Simulation summary

r²SCAN predicts that La6Co3Bi in P21/m has a bandgap calculated with spin–orbit coupling (SOC) of 0.00 eV.

BEEF-vdW gives C6H12Cl2HgN4Te3 in P-1 (remark: doubtful: it includes the strain energy of another functional's geometry) a formation energy from the elements of -0.04 eV per atom.

HSE predicts that a magnesium dopant on a zinc site (next to 3 Se and 1 Te) in Zn2Cd3Se3Te2 in P1 (sublattice concentration 1/6) has a calculated widest band gap in the vicinity of the Fermi level of 1.414 eV and a calculated electronic gap between occupied and empty levels of 1.414 eV.

r²SCAN predicts that the (001) surface of Y4Al2O9 in P21/c (ending in O over O and Y) has an E_surf of 1.75 J/m2.

r²SCAN predicts that La2MnGe3 in Fmmm has a lanthanum 5d occupation number per atom of 2.2, an occupied La 5d band centre relative to E_F of -2.23 eV, a lanthanum 4f occupation number per atom of 0.2, an occupied La 4f band centre relative to E_F of -1.65 eV, a manganese 3d occupation number per atom of 5.6 and an occupied Mn 3d band centre relative to E_F of -3.11 eV.

r²SCAN predicts that a randomly substituted solid solution of La0.35Y0.65NbO4 in C2/c has a formation energy from the elements of -3.44 eV per atom.

r²SCAN with HSE06 band edges predicts that a native strontium interstitial in SrGeO3 (strontium metagermanate) in P-1 (in the growth regime where the defect forms most readily) (remark: further charges may be stable) has an energy of formation for net charge +2 with the electron chemical potential at the VBM of -3.23 eV.

DD-RSH-CAM with spin-orbit coupling gives orthorhombic indium(II) sulfide a calculated E_g^dir − E_g (DD-RSH-CAM) of 0.59 eV.

r²SCAN gives Rh5Hf in Cmmm (6 GPa) a lattice parameter a of 3.837 angstrom, a b lattice parameter of 11.65 angstrom, a cell length c of 3.840 angstrom, a mass density of 13.41 g/cm³, an average nearest-neighbor distance ⟨d_NN⟩ of 2.687 angstrom and a smallest first-neighbour distance of hafnium of 2.714 angstrom.

r²SCAN predicts that K2WO8 in R-3c has an electron band mass of 28.00 m₀.

r²SCAN+U predicts that a randomly substituted solid solution of ZnVRhO4 in I41/amd has a formation energy from the elements of -1.79 eV per atom.

rev-vdW-DF2 gives BCl3 (boron(III) chloride) in P63/m (8 GPa) a volume of 17.9 A^3/atom.

r²SCAN predicts that Mo2W6V3 in C2/m has a single-crystal elastic constant C46 of -23.4 GPa.

r²SCAN predicts that Tb2CuGe4O12 in P-1 has an isochoric specific heat capacity (298 K) of 0.405 J/(g K).

r²SCAN predicts that Zn3AuPt2Zr3 in P-62m has an imaginary part of the dielectric constant due to interband transitions at 3 eV of 12 and an imaginary part of the dielectric constant due to interband transitions at 5 eV of 9.2.

HSE predicts that MoPb3O6 in Pnma has a magnetic moment of 0.00 μB per atom.

r²SCAN predicts that RbGdMo2O8 (rubidium gadolinium bis(molybdate)) in P-3m1 has a width of the fully spin-polarized energy window below the VBM of 0.00 eV and an opposite-spin conduction band edge above the CBM of 0.14 eV.

HSE gives an antimony dopant on a tin site in SnZnBa2 in P21/m (sublattice concentration 1/8) (remark: doubtful: it includes the strain energy of another functional's geometry) a substitution energy of -0.90 eV.

r²SCAN predicts that Ni9LaSi3 in C2/m has an imaginary part of the dielectric constant due to interband transitions at 3 eV of 11 and an imaginary part of the dielectric constant due to interband transitions at 5 eV of 7.8.

r²SCAN+rVV10 gives Bi2KCl7 in P-1 an average volume of potassium atoms by Bader partitioning of 22.1 Å^3, an average volume of bismuth atoms by Bader partitioning of 20.5 Å^3 and an average volume of chlorine atoms by Bader partitioning of 31.3 Å^3.

r²SCAN+rVV10 with HSE06 band edges gives the cubic Cu(111)/cubic CdTe(110) interface (remark: this method failed a lab check: a barrier's change between two metals on one substrate) a Φ_Bn of 0.232 eV and a Φ_Bp of 1.06 eV. In experiments on Cu on CdTe, the Schottky barrier for electrons is 0.82 eV (300 K, n-type) and the Schottky barrier for holes is 0.95 eV.

r²SCAN predicts that CdMgRb2F6 in Fm-3m (+1% (001) biaxial strain) has a calculated lowest direct band-gap energy E_dir of 5.912 eV.

GGA-PBEsol gives AlGa4P4Sb in Cm a formation energy from the elements of -0.34 eV per atom.

HISS gives the (001) surface of HfCoGe in Pnma (3.6 Å film) (remark: doubtful: it includes the strain energy of another functional's geometry) an E_surf of 2.53 J/m2.

HSE gives Ga11Al in Cm a volume of 22.3 A^3/atom.

r²SCAN predicts that HgK in P-1 has a single-crystal elastic constant C11 of 18.9 GPa, a single-crystal elastic constant C12 of 6.0 GPa, a single-crystal elastic constant C13 of 7.7 GPa, a single-crystal elastic constant C22 of 18.2 GPa, a single-crystal elastic constant C23 of 8.6 GPa and a single-crystal elastic constant C33 of 21.9 GPa.

r²SCAN predicts that BiPd9Mn2 in P4/mmm has a manganese electric field gradient (V_zz) of 0.03 ×10²¹ V/m², a bismuth electric field gradient (V_zz) of 6.26 ×10²¹ V/m², an EFG asymmetry parameter η at the Bi site of 0.00, a Bi quadrupolar coupling magnitude of 63.9 MHz and a highest NQR transition frequency for Bi of 10.6 MHz.

r²SCAN gives Fe16Ta6Ge7 (100) in Fm-3m an E_surf of 2.08 J/m2.

r²SCAN gives the (20-1) surface of V6O13 in C2/m (ending in VO over 2 O and, on the other side, ending in O over O and V) a mean surface energy γ of 0.99 J/m2 and an average tensile surface stress (τ_11 + τ_22)/2 of 1.2 N/m.

r²SCAN gives SnInSc in Cmcm a shear modulus of 41.7 GPa, an elastic modulus (E) of 104 GPa, a Poisson ratio of 0.25, a mass density of 6.65 g/cm³, a bulk modulus under hydrostatic loading of 67.3 GPa and a universal elastic anisotropy (A_U) of 0.52.

r²SCAN gives Zr5HfN4 in C2/m a maximum ρλ over the transport axes of 30.3 ×10⁻¹⁶ Ω m².

r²SCAN predicts that NpNa3O4 in Fmmm has a volume of 13.2 A^3/atom. In the lab, NpNa3O4 (Fmmm) shows a volume of 13.41 Å³/atom (298 K, diffraction).